DFT results

## cadmium monosulfide (CdS) (P6₃mc, No. 186)
PET-OMAD-S (machine-learned potential) results
absolute entropy at 298.15 K: 73.26 J/(mol K)
experiment: CdS (wurtzite, P63mc): standard entropy 71 J/(mol K) (298 K)

## indium metal (In) (I4/mmm, No. 139)
PBEsol results
linear CTE α_avg (300 K): 30.26 ppm/°C
Grüneisen parameter at room temperature: 2.478
Cp at room temperature: 26.72 J/(mol K)
absolute entropy at 298.15 K: 57.70 J/(mol K)
experiment: linear thermal expansion coefficient 33 10⁻⁶/K (face-centred tetragonal, 293 to 373 K), Grüneisen parameter 2.35 (tetragonal, 293 K), heat capacity 26.7 J/(mol K) (A6), standard entropy 57.8 J/(mol K) (298.15 K, evaluated compilation)